{"compound": "CuGa14TaN16", "space_group": "Pmm2", "method": "r2SCANh", "bandgap calculated with spin–orbit coupling (SOC) [eV]": 1.15, "mass density [g/cm³]": 6.53, "E_hull (compound itself excluded from the hull) [meV atom⁻¹]": 88}
{"compound": "In2Si1.5Ge0.5O7", "space_group": "C2/m", "system": "chemically disordered alloy", "method": "HSE06", "bandgap calculated with spin–orbit coupling (SOC) [eV]": 4.48, "computed minimum vertical gap between the valence and conduction bands [eV]": 4.53, "computed band gap bowing parameter [eV]": 0.16}
{"compound": "Yb2Fe3O7", "space_group": "Cmc21", "method": "r2SCAN+U", "bandgap calculated with spin–orbit coupling (SOC) [eV]": 0.00}
{"compound": "Zr2V3Ir", "space_group": "R-3m", "method": "r²SCAN", "bandgap calculated with spin–orbit coupling (SOC) [eV]": 0.00}
{"compound": "Sc5Rh4Pt", "space_group": "P4/mmm", "method": "r²SCAN", "bandgap calculated with spin–orbit coupling (SOC) [eV]": 0.00}
{"compound": "ThCr2Si2-type SmIr2Si2", "method": "r²SCAN", "remark": "4f levels left out", "bandgap calculated with spin–orbit coupling (SOC) [eV]": 0.00}
{"compound": "Sc2BiTe", "space_group": "R-3m", "method": "r2SCAN+rVV10", "bandgap calculated with spin–orbit coupling (SOC) [eV]": 0.00}
{"compound": "Rh5Ir", "space_group": "Amm2", "method": "r²SCAN", "bandgap calculated with spin–orbit coupling (SOC) [eV]": 0.00}
{"compound": "Hf3CuAl3Ge2", "space_group": "P-62m", "method": "r²SCAN", "bandgap calculated with spin–orbit coupling (SOC) [eV]": 0.00}
{"compound": "TiVPt14", "space_group": "P4/mmm", "method": "r²SCAN", "bandgap calculated with spin–orbit coupling (SOC) [eV]": 0.00}
{"compound": "GaGeSb", "space_group": "R-3m", "method": "HSE06", "bandgap calculated with spin–orbit coupling (SOC) [eV]": 0.00}
{"compound": "MgIn15Bi4", "space_group": "P4/mmm", "method": "r2SCAN+rVV10", "bandgap calculated with spin–orbit coupling (SOC) [eV]": 0.00}
{"compound": "MgAgSb", "space_group": "F-43m", "method": "HSE06", "bandgap calculated with spin–orbit coupling (SOC) [eV]": 0.00, "expt.": "MgAgSb (I-4c2): band gap 0.16 eV (estimate from experiment)"}
{"compound": "Fe4PtAl5", "space_group": "P4/mmm", "method": "r²SCAN", "bandgap calculated with spin–orbit coupling (SOC) [eV]": 0.00}
{"compound": "Pb23GeO24", "space_group": "Amm2", "method": "HSE06+D3", "bandgap calculated with spin–orbit coupling (SOC) [eV]": 1.53, "mass density [g/cm³]": 9.59, "E_hull (compound itself excluded from the hull) [meV atom⁻¹]": 31}
{"compound": "Ba2ScSnSe5", "space_group": "Cmc21", "method": "HSE06", "bandgap calculated with spin–orbit coupling (SOC) [eV]": 0.00}
{"compound": "HfTi2NiPd3As4", "space_group": "Pm", "method": "HSE06", "bandgap calculated with spin–orbit coupling (SOC) [eV]": 0.00}
{"compound": "EuZnSb2", "space_group": "P4/nmm", "method": "r2SCAN+rVV10", "bandgap calculated with spin–orbit coupling (SOC) [eV]": 0.00}
{"compound": "Pd2TeSe6", "space_group": "P-31m", "method": "r2SCAN+rVV10", "bandgap calculated with spin–orbit coupling (SOC) [eV]": 0.00}
{"compound": "Ca15Sn16TeO48", "space_group": "P1", "method": "B3LYP", "bandgap calculated with spin–orbit coupling (SOC) [eV]": 2.63, "mass density [g/cm³]": 5.09, "E_hull (compound itself excluded from the hull) [meV atom⁻¹]": 42}
{"compound": "MoSnSb", "space_group": "Fddd", "method": "r²SCAN", "bandgap calculated with spin–orbit coupling (SOC) [eV]": 0.00}
{"compound": "Nb2PtSe4S2", "space_group": "C2/m", "method": "r2SCAN+rVV10", "bandgap calculated with spin–orbit coupling (SOC) [eV]": 0.00}
{"compound": "FeCo2PtN", "space_group": "P4/mmm", "method": "r²SCAN", "bandgap calculated with spin–orbit coupling (SOC) [eV]": 0.00}
{"compound": "LaIr2GeP", "space_group": "P4/nmm", "method": "HSE06", "bandgap calculated with spin–orbit coupling (SOC) [eV]": 0.00}